Simulation summary

Calculations on Cs3 O1 (P6_3/mcm, hexagonal) with rev-vdW-DF2 yield a net magnetic moment of 0.00 μB/atom. Calculations on Dy2 Ni1 Sn6 (Cmmm, orthorhombic) with r2SCAN yield a states at the Fermi level per eV per atom of its element (Dy 5d) of 0.46, a states at the Fermi level per eV per atom of its element (Ni 3d) of 0.26, a states at the Fermi level per eV per atom of its element (Sn 5s) of 0.029 and a states at the Fermi level per eV per atom of its element (Sn 5p) of 0.23. Calculations on Cr4 F11 O1 (C2, monoclinic) (at T = 300 K) with r2SCAN+U yield a lattice thermal conductivity within one 100 nm grain (a) of 11 W/(m K), a lattice thermal conductivity within one 100 nm grain (b) of 8.5 W/(m K) and a lattice thermal conductivity within one 100 nm grain (c) of 7.5 W/(m K). With r2SCAN, we obtain for Bi4 Hf1 Ti4 (I4/m, tetragonal) a width of the hyperbolic range of photon energy of 0.00 eV, a chroma C* of 4, a lightness L* of 73.6, a redness a* of -2, a yellowness b* of 3 and a least plasma energy over polarisations of 1.40 eV. With r2SCAN+rVV10, we obtain for Eu1 I1 O1 (P4/nmm, tetragonal) a mean interband ε2 from 800 to 2500 nm of 2.8. Calculations on Ba1 Ga12 Ni6 (R-3m, rhombohedral) with r2SCAN yield a volume of 15.5 Å³/atom. Calculations on Br8 Pb3 Tl2 (C2/m, monoclinic) with r2SCAN+rVV10 yield a distance to the next valence band of 0.33 eV. With r2SCAN, we obtain for Au1 Ba3 Pd1 (Amm2, orthorhombic) a volume of 39.9 Å³/atom. Calculations on As3 Sb1 (R-3m, rhombohedral) with r2SCAN+rVV10 yield a states at the Fermi level of 0.12 per eV per atom. With r2SCAN, we obtain for Ga4 Mg3 Zn4 (Immm, orthorhombic) a volume of 17.3 Å³/atom. Calculations on Co1 Si2 W1 Zr1 (I-4m2, tetragonal) with MACE-MPA-0 (machine-learned potential) yield a shear modulus (Hill average) of 34.07 GPa, a Young's modulus (Hill average) of 95.61 GPa, an elastic constant C11 of 173.6 GPa, an elastic constant C12 of 163.4 GPa, an elastic constant C13 of 140.2 GPa and an elastic constant C33 of 261.4 GPa. Calculations on F4 Fe3 O2 (C2, monoclinic) with r2SCAN+U yield an elastic constant (C11) of 233 GPa, an elastic constant (C12) of 68.6 GPa, an elastic constant (C13) of 110 GPa, an elastic constant (C22) of 323 GPa, an elastic constant (C23) of 74.5 GPa and an elastic constant (C33) of 232 GPa. With r2SCAN + spin-orbit coupling, we obtain for CoIn2Sn (Cmcm) a spin magnetisation of 0.08 T. Calculations on As1 Au1 Te4 (C2/m, monoclinic) (uniaxial [100] strain of +0.75%) with r2SCAN yield a density of states within about 0.2 eV of the Fermi level of 0.496 states/eV per atom, an energy relative to the unstrained cell of 0.175 meV/atom and a uniaxial stress, positive in tension of 0.299 GPa. Calculations on In1 P1 S4 (I-4, tetragonal) with G0W0 with the Bethe-Salpeter equation (from r2SCAN) (remark: estimated for the indirect exciton, with the direct one at 3.80 eV) yield a calculated optical gap by G0W0 and the Bethe-Salpeter equation of 3.61 eV. Experiment gives In1 P1 S4 (I-4) a band gap of 3.44 eV. Calculations on a Zn-site vacancy in Al1 In1 O4 Zn1 (Cmcm, orthorhombic) with r2SCAN with HSE06 band edges yield a transition level above valence band (-1/-2) of 1.93 eV and a transition level below conduction band (-1/-2) of 1.40 eV. With r2SCAN, we obtain for Fe1 Rh1 V6 (Cmmm, orthorhombic) a plasma frequency of 4.43 eV, a rms Fermi velocity of 3.82 ×10⁵ m/s, a resistivity times mean free path of 10.7 ×10⁻¹⁶ Ω m², a lowest plasma frequency of 4.32 eV, a highest plasma frequency of 4.57 eV and a resistivity times mean free path along best axis of 9.85 ×10⁻¹⁶ Ω m². With r2SCAN+U+rVV10, we obtain for Tl3MnIn3Br8 (R-3m) a field gradient Vzz (Tl) of 7.08 ×10²¹ V/m², a field gradient's asymmetry (Tl) of 0.43, a field gradient Vzz (Mn) of 0.068 ×10²¹ V/m², a field gradient's asymmetry (Mn) of 0.87, a quadrupole coupling size (Mn) of 0.541 MHz and a highest NQR line (Mn) of 0.146 MHz. Calculations on Am1 Ce5 N6 (C2/m, monoclinic) with r2SCAN yield a nearest neighbours (Ce–N) of 2.49 Å and a nearest neighbours (Am–N) of 2.58 Å. Calculations on Ba4CaU3O12 (C2/m) with r2SCAN+U yield an electron mass (along a) of 2.8 m_e and an electron mass (along b) of 2.9 m_e. Calculations on Sr on Ti's site in anatase TiO2 (I41/amd) with DD-RSH-CAM (remark: further charges may be stable) yield a transition level above valence band (0/-1) of 2.07 eV, a transition level below conduction band (0/-1) of 2.57 eV, a transition level above valence band (-1/-2) of 2.18 eV and a transition level below conduction band (-1/-2) of 2.46 eV. With r2SCAN, we obtain for Au3 Ba2 P1 (Pmm2, orthorhombic) a permittivity at 633 nm (ε1) of 5.3 and a permittivity at 633 nm (ε2) of 7.9. With r2SCAN, we obtain for Pt12 Sn3 W1 (P4/mmm, tetragonal) a mean Bader basin volume (W) of 12.7 Å³, a mean Bader basin volume (Pt) of 17.0 Å³ and a mean Bader basin volume (Sn) of 13.8 Å³. Calculations on IWO glass (In:W = 92:8) with r2SCAN (remark: a learned potential made the glass) yield a static dielectric constant of 17.949.